First-principles data

We ran a calculation of effective masses (r²SCAN on HSE06's structure, without spin-orbit coupling) on ordered GaSb₀.₂P₀.₈ (#44) and found that its lowest hole effective mass in any crystal direction is 0.11 m₀, its largest principal effective mass of holes is 31.46 m₀, its splitting between the top two valence bands at the VBM is 1.14 eV, its minimum energy separation to the next conduction band for states near the CBM is 0.12 eV, its smallest separation ΔE_min to the next band for near-edge hole states is 0.55 eV and its mean m* of the heavier charge carrier (r²SCAN) is 0.30 m₀.
We ran MACE-MPA-0+D3(BJ) (machine-learned potential) on wurtzite BP (P63mc) (+1.6% biaxial strain in the (11-20) plane) and found that its E_strain is 6.274 meV/atom and its average in-plane normal stress (+ tensile, − compressive) is 5.383 GPa.
When ordered Li₂Se₀.₅S₀.₅ (#166) (superlattice, 1/1 stacking) is calculated with GGA-PBE, the orientationally averaged electronic relative permittivity ε_r,∞ is 4.122, the direction-averaged n(0) is 2.030 and the refractive index difference n_e − n_o is -0.005.
We ran r²SCAN on SrPtF₆ (#148) and found that its ΔH_f is -2.6 eV atom⁻¹.
We ran r²SCAN+rVV10 on Cs₂InCl₅ (#62) and found that its V/N is 31 Å^3/atom.
When Hf4ON4 (Cm) is calculated with r²SCAN+rVV10, the density is 11.57 g/cm^3, the cohesive energy E_c is 7.64 eV atom⁻¹ and the DOS at E_F is 0.294 per eV per atom.
We ran PET-OMAD-S (machine-learned potential) on YPd₂Si₂ (#139) and found that its V/N is 17 Å^3/atom.
We ran r²SCAN+D4 on Y₂ONCl (#156) and found that its V/N is 18 Å^3/atom.
We ran RPBE against the same mixture on ordered Rb₁.₅Na₀.₅Pb₂O₃ (#146) (compare: mixture) and found that its E_RPBE(compound) − E_RPBE(competing-phase mixture) is 25 meV/atom.
We ran r²SCAN, of the electrons alone, at long wavelengths on SrBrO₂(ClO₂) (#8) and found that its n is 1.828 and its birefringence is 0.440.
When the (110) surface of γ-CuBr (F-43m) (10.1 Å film) is calculated with revPBE, the surface electron affinity (EA) is 3.4 eV.
We ran GGA-PBEsol on rock-salt InSe (Fm-3m) and found that its V/N is 24 Å^3/atom.
When SrMnCl₄ (#88) (u: 5.7, double counting: following, kelvin: 600) is calculated with PBEsol+DMFT at 600 K with U = 5.7 eV, paramagnetic, the band gap of the paramagnetic state from DMFT is 5.6 eV, the largest screened local moment along one axis from paramagnetic DMFT is 4.9 μB and the maximum instantaneous local moment along a single axis (DMFT) is 4.87 μB.
When V₃B (#223) is calculated with r²SCAN, the net magnetic moment μ is 0.3 μB per atom.
We ran r²SCAN+rVV10 on Mg₂PBr (#122) and found that its net magnetic moment μ is 0.0 μB per atom.
We ran r²SCAN on Gd2Ir11B4 (C2/m) and found that its density is 17.32 g/cm^3, its E_compound − E_competing phases is 167 meV/atom, its cohesive energy E_c is 6.89 eV atom⁻¹ and its DOS at E_F is 0.56 per eV per atom.
We ran r²SCAN+D4 on Te2SeO7 (P-1) and found that its density is 4.67 g/cm^3 and its E_compound − E_competing phases is 103 meV/atom. In the lab, Te2SeO7 (Pmn21) shows a density of 4.82 g/cm³ (directly measured density, not X-ray).
When CdAs₂ (#98) (temperature: 300, doping: 18) is calculated with scattering in proportion to the density of states in r²SCAN with spin-orbit coupling, the thermopower at room temperature for electron doping of 10¹⁸ cm⁻³ (scattering rate ∝ DOS) is -286 μV/K and the Seebeck coefficient at room temperature and a hole concentration of 10¹⁸ cm⁻³ with a scattering rate proportional to the density of states is 320 μV/K.
When NaIrS₂ (#164) is calculated with r²SCAN+rVV10, the net magnetic moment μ is 0.0 μB per atom.
We ran GGA-PBEsol on YMgPd₂As₂ (#194) and found that its intrinsic coherence length ξ_0 is 232 nm, its product λ⟨ω²⟩ of EPC constant and mean square phonon frequency is 78 meV², its superconducting gap anisotropy on the Fermi surface is 108 %, its λ_L (clean limit) is 60 nm and its logarithmic average phonon frequency ω_log is 6.9 meV.
When TlFe₂OF₅ (#71) is calculated with r²SCAN+U, the density is 5.61 g/cm^3 and the E_compound − E_competing phases is 86 meV/atom.
We ran r²SCAN+rVV10 on BaMgSe₂ (#36) and found that its maximum thickness-extensional electromechanical coupling k_t² is 15.7 %, its maximum longitudinal piezoelectric coefficient d_33 is 76.7 pC/N, its largest e_33 over all crystal orientations is 0.83 C m⁻², its largest transverse piezoelectric stress coefficient e31,f of a film clamped in plane is 1.34 C m⁻², its maximum longitudinal piezoelectric voltage coefficient is 413.5 mV m/N and its maximum energy harvesting figure of merit e31,f²/ε is 16.9 GPa.
We ran r²SCAN on Mg2MnH7 (Fmm2) and found that its density is 2.53 g/cm^3, its E_compound − E_competing phases is 11 meV/atom and its cohesive energy E_c is 2.51 eV atom⁻¹.
We ran EAM (force field) on PtCu₂Al (#225) and found that its frequency of the lowest Γ-point optical mode (negative values denote imaginary frequencies) is 159.1 cm^-1.
When Ba₅Ge₃ (#140) is calculated with r²SCAN, the V/N is 38 Å^3/atom. In the lab, Ba5Ge3 (P4/ncc) shows a volume of 37.54 Å³/atom (298 K, diffraction).
When Mn₇CuSi₁₃ (#9) is calculated with r²SCAN, the net magnetic moment μ is 0.0 μB per atom.
We ran r²SCAN on GdIr (Cmcm) and found that its density is 13.25 g/cm^3, its cohesive energy E_c is 6.32 eV atom⁻¹ and its DOS at E_F is 0.21 per eV per atom.
When MgAg₂In (#225) is calculated with PET-OMAD-S (machine-learned potential), the V/N is 18 Å^3/atom.
We ran r²SCAN on SrMgNiH4 (P213) and found that its electronic dielectric permittivity ε_el (r2SCAN meta-GGA) is 6.36.
When hcp Cd (P63/mmc) is calculated with PET-OMAD-S (machine-learned potential), the frequency of the lowest Γ-point optical mode (negative values denote imaginary frequencies) is 31.80 cm^-1.
We ran HSE06 with spin-orbit coupling on Cs₂GeI₂Br₄ (#139) and found that its HSE06 band-gap energy (SOC included) is 0.54 eV, its HSE06 spin splitting at the valence band maximum is 0.000 meV, its HSE06 Rashba coefficient α_R at the VBM is 0.00 eV Å, its CB-edge spin splitting Δ_c from HSE06 is 0.000 meV, its α_R (CBM, HSE06) is 0.00 eV Å and its valley splitting at the valence band maximum (HSE06) is 0.000 meV.
When AlGaO₃ (#8) is calculated with LDA, the V/N is 10 Å^3/atom.